Simulation summary

formula & space group & system & method & result & experiment \\
\hline
B-Ta2O5 & - & - & r²SCAN & ρ_calc 8.75 g cm⁻³; energy relative to competing phases -112 meV per atom; cohesive energy (E_coh) 7.39 eV/atom & Ta2O5 (phase not stated): density 8.2 g/cm³ (given as specific gravity), cohesive energy 7.16 eV per atom (atomization enthalpy at 298 K, from measured heats, thermochemical cycle) \\
lanthanum niobium indium carbide (LaNbInC) & P6_3mc & - & WC & DOS near EF (about ±0.2 eV) 0.740 states/eV per atom & - \\
rubidium manganese cobalt hydride (RbMnCoH6) & Imma & - & r²SCAN & net magnetic moment μ 0.56 μB per atom & - \\
bismuth platinum selenide (BiPtSe) & P2_13 & - & PBEsol & net magnetic moment μ 0.00 μB per atom & - \\
Sc2PdPt intermetallic & Fm-3m & - & PBE & net magnetic moment μ 0.00 μB per atom & - \\
RbTaB2O6 & Cmcm & - & r²SCAN & formation enthalpy -2.71 eV/atom & - \\
rock-salt TiC & - & -1.2% biaxial strain in the (001) plane & PBEsol & phonon-induced electrical resistivity parallel to the basal plane at 300 K 11.10 μΩ cm; e-ph resistivity at 300 K (I ∥ c) 12.13 μΩ cm; electron-phonon coupling strength λ 0.191; electron mean free path (EMFP) at 300 K 23.94 nm & unstrained TiC (Fm-3m): resistivity 70 μΩ cm (ceramic, 293 K); unstrained TiC (cubic, Fm-3m): resistivity 52.5 μΩ cm \\
zirconium niobium carbide (ZrNbC) & R3m & - & PBEsol & lowest optical phonon frequency at Γ (imaginary shown as negative) 180.7 cm^-1 & - \\
hcp Ti & - & - & PBE & incompressibility 112 GPa & bulk modulus 110 GPa (commercial purity) \\
Br3 I1 Na4 & Pm-3m & - & PET-OMAD-S (machine-learned potential) & Voigt–Reuss–Hill shear modulus 11.19 GPa; Young's modulus (Voigt–Reuss–Hill average) 28.23 GPa; maximum zone-centre vibrational frequency of the computational cell 184.4 cm^-1; alloy formation enthalpy from the Fm-3m parent compounds NaI and NaBr 15.71 meV per atom; νH 0.261; polycrystalline P-wave velocity 3.188 km s⁻¹ & - \\
diamond cubic Sn & - & at 2 GPa & AM05 & volume per atom 33.7 Å³/atom & Sn (Fd-3m) at ambient pressure: volume 34.19 Å³/atom (diffraction) \\
YSc & Fd-3m & - & r²SCAN+rVV10 & ρ_calc 3.88 g cm⁻³; cohesive energy (E_coh) 4.15 eV/atom & - \\
potassium silver tin selenide (K2Ag2SnSe4) & C222 & - & r²SCAN+rVV10 & energy relative to competing phases 29 meV per atom & - \\
potassium palladium bromide (K2PdBr4) & P4/mmm & +1% uniaxial strain along [001] & PBEsol & lowest optical phonon frequency at Γ (imaginary shown as negative) 45.82 cm^-1 & - \\
Cd1 H4 O4 P2 & C2/c & - & r²SCAN+rVV10 & ρ_calc 3.13 g cm⁻³; energy relative to competing phases 50 meV per atom; cohesive energy (E_coh) 3.85 eV/atom & - \\
indium phosphide (InP) & - & +1.2% uniaxial strain along [110] & PBEsol on HSE06 bands + SOC & one-third of the trace of the electron mobility tensor at 300 K 3798 cm2/V·s; electron mobility along the stress direction at 300 K 3808 cm2/V·s; μn (⊥ stress, avg., 300 K) 3793 cm2/V·s; hole mobility μh at 300 K (averaged over directions) 196.4 cm2/V·s; longitudinal hole mobility μh (along the stress, T = 300 K) 131.0 cm2/V·s; average hole mobility perpendicular to the stress at 300 K 229.1 cm2/V·s & unstrained InP (F-43m): hole mobility 150 cm²/(V s) (295 K); unstrained InP (cubic, F-43m): electron mobility 4600 cm²/(V s) (300 K) \\